First-principles data

ThZnGe2 in I4/mmm, no. 139
functional: r²SCAN
calculated band gap with SOC: 0.00 eV

hexagonal ZnTe in P6_3mc, no. 186, at 300 K
functional: r²SCAN+rVV10
frequency below which phonons contribute 50% of κL: 33 cm-1
frequency below which phonons contribute 90% of κL: 82 cm-1

Zr3Cu2Al4 in C2/m, no. 12
functional: r²SCAN
mean Bader effective charge QB of Zr: 1.26 e
mean Bader effective charge QB of Cu: -1.79 e
mean Bader effective charge QB of Al: -0.05 e

LiCaGe2 in Pnma, no. 62
functional: r²SCAN
shear modulus μ: 34.0 GPa
Young's modulus: 82.0 GPa
ν: 0.21
crystal density: 3.80 g/cm^3
bulk modulus under hydrostatic loading: 45.0 GPa
universal elastic anisotropy index: 0.52

LaYO2(O2) in Cm, no. 8
functional: HSE06
calculated minimum direct energy gap: 5.62 eV
calculated band gap with SOC: 5.54 eV

Ti4AlSnC2 in P-6m2, no. 187
functional: LDA
calculated band-gap energy: 0.00 eV

BaAuO2 in P6_3/mmc, no. 194, +3.38% shear strain between [0001] and [11-20]
functional: PBEsol
lowest optical phonon frequency at Γ (imaginary shown as negative): 27.33 cm-1

Hf2Nb2WC5 in R3m, no. 160, point defect Ge_C (next to 6 Hf), 1 in 20
functional: r²SCAN
substitution energy: 4.26 eV

CaNpO4 in C2/m, no. 12
functional: r²SCAN+rVV10
remark: the magnetic order is undecided
net magnetic moment μ: 0.17 μB per atom

ZnAl2Te3Se in P1, no. 1
functional: r²SCAN and r²SCAN+rVV10
remark: signs depend on the cell's orientation
clamped-ion electro-optic coefficient r41: -2.68 pm/V
clamped-ion electro-optic coefficient r52: -2.67 pm/V
clamped-ion electro-optic coefficient r63: -2.69 pm/V
clamped-ion electro-optic coefficient r51: 0.35 pm/V
clamped-ion electro-optic coefficient r23: -0.43 pm/V
clamped-ion electro-optic coefficient r43: -0.31 pm/V

Cs2RbKCl3F in Pm
functional: r²SCAN
remark: doubtful
directionally averaged hole effective mass (harmonic mean): 3.528 m_e

ZnFeRhO4 in Imma, no. 74
functional: r²SCAN+U
avg. Bader vol. (Zn): 10.9 Å3
avg. Bader vol. (Fe): 7.5 Å3
avg. Bader vol. (Rh): 11.7 Å3
avg. Bader vol. (O): 11.5 Å3

Ti10Sn6B in P-31m, no. 162
functional: r²SCAN
remark: metallic, and in good metals electrons carry most of the heat
B/G: 1.72
longitudinal sound velocity: 5.64 km/s
shear wave velocity: 3.23 km/s
mean sound speed: 3.59 km/s
Debye temperature (ΘD): 408 K
κ_min: 0.98 W m⁻¹ K⁻¹

Cs12O3Te2 in P21/m
functional: r²SCAN+rVV10
formation energy: -1.10 eV/atom

Mn6PtSi in P-6m2, no. 187
functional: r²SCAN
calculated band-gap energy: 0.00 eV

KGe3TaO9 in P-6c2, no. 188
functional: r²SCAN
maximum phonon frequency: 987 cm-1
phonon band centre: 387 cm-1
ΘD from the first moment of the phonon DOS: 742 K
largest phonon band gap: 157 cm-1
zero-point energy: 72.0 meV atom⁻¹
cV(298 K): 0.440 kJ/(kg K)

CaMg2La in Fm-3m, no. 225
functional: PBEsol
C44: 31.25 GPa
Poisson's ratio (Voigt–Reuss–Hill average): 0.246
polycrystalline longitudinal sound velocity: 4.312 km/s
polycrystalline shear wave velocity: 2.504 km/s
θD from the mean sound velocity: 266.0 K

USiS in P4/nmm, no. 129, +1.6% biaxial strain in the (001) plane
functional: r²SCAN
calculated band-gap energy: 0.00 eV

AgZn5 in Amm2, no. 38
functional: r²SCAN
density of states at the Fermi level: 0.20 per eV per atom

half-Heusler HfPdSn, -1.2% biaxial strain in the (111) plane
functional: PBEsol
volume: 20.4 Å^3/atom
observed: unstrained HfPdSn (F-43m): volume 20.83 Å³/atom (diffraction)

Mg3TeO6 in R-3, no. 148, point defect V_O, site 18f at 0.03 0.2 0.4
functional: r²SCAN with HSE06 band edges
remark: further charges may be stable
emission FWHM at 300 K for hole capture in charge state 0: 0.68 eV

La4PdIn in F-43m, no. 216
functional: r²SCAN
d ln μ/d ln V of the magnetic moment μ: 0.35
bulk modulus under hydrostatic loading: 45.9 GPa

Gd2Zn(SO4)2(TeO3)2 in P-1, no. 2, at 300 K
functional: r²SCAN
100 × F_cubic/F_harmonic at classical thermal displacements: 13

C8H20N6NiS2 in P-1, no. 2
functional: r²SCAN+rVV10
S quadrupolar coupling constant CQ (absolute value): 31.2 MHz
highest S NQR frequency: 15.9 MHz

SnTaMoS6 in P3m1, no. 156, at 4.5 GPa
functional: PBEsol+DMFT
largest lasting magnetic moment of any d shell in the paramagnetic regime: 0.197 Bohr magnetons
largest instantaneous d-electron local moment: 1.826 Bohr magnetons
quasiparticle mass enhancement factor m*/mb: 1.078

ordered AgAlTe0.5S1.5 in C2, no. 5, point defect Te_S, site 4c at 0.25 0.29 0.7
functional: r²SCAN with HSE06 band edges
0–0 transition energy for electron capture starting from charge state +1: 2.09 eV
reorganisation energy λ for electron capture by a centre of charge +1: 0.16 eV
average phonon energy ⟨ħω⟩ for electron trapping at a defect of charge +1: 35 meV
lower bound to the Huang-Rhys S factor for electron capture at a centre in charge state +1: 4.6
classical barrier height Eb for radiationless electron capture at defect charge +1: 5.64 eV
vertical emission energy for radiative electron capture by the +1 state: 1.92 eV

ordered Cd0.2Zn0.8Te in P3m1, no. 156, n-type carriers
functional: HSE06 with spin–orbit coupling
S at carrier concentration 1e+18 cm⁻³ and T = 900 K: -398 μV/K
S at carrier concentration 1e+19 cm⁻³ and T = 900 K: -219 μV/K
S at carrier concentration 1e+20 cm⁻³ and T = 900 K: -124 μV/K

PbTe2 in I4/mcm, no. 140, (1 0 0) surface plane, 10.3 Å film
functional: HSE06
remark: doubtful: it includes the strain energy of another functional's geometry
specific surface energy: 0.26 J m-2

Sc8C3N in R-3m
functional: r²SCAN
mean imaginary part of the interband dielectric function from 800 to 2500 nm: 17

AlVO4 in F-43m, no. 216, -2% biaxial strain in the (001) plane
functional: HSE06+BSE
binding energy E_bind of the lowest momentum-direct exciton: 2.826 eV
optical gap (lowest bright exciton): 2.875 eV

K2U3O8(IO3)4 in P-1, no. 2
functional: r²SCAN shifted to the HSE06 gap with spin–orbit coupling
RI (long-wavelength limit): 1.90
ε∞: 3.62
n(589 nm): 1.95
birefringence in the long-wavelength limit: 0.139
Δn at 589 nm: 0.152
Abbe's number: 26

PdSb2F12 in P-1, no. 2
functional: r²SCAN+rVV10
C45: -0.9 GPa
C46: -2.5 GPa
C56: -2.1 GPa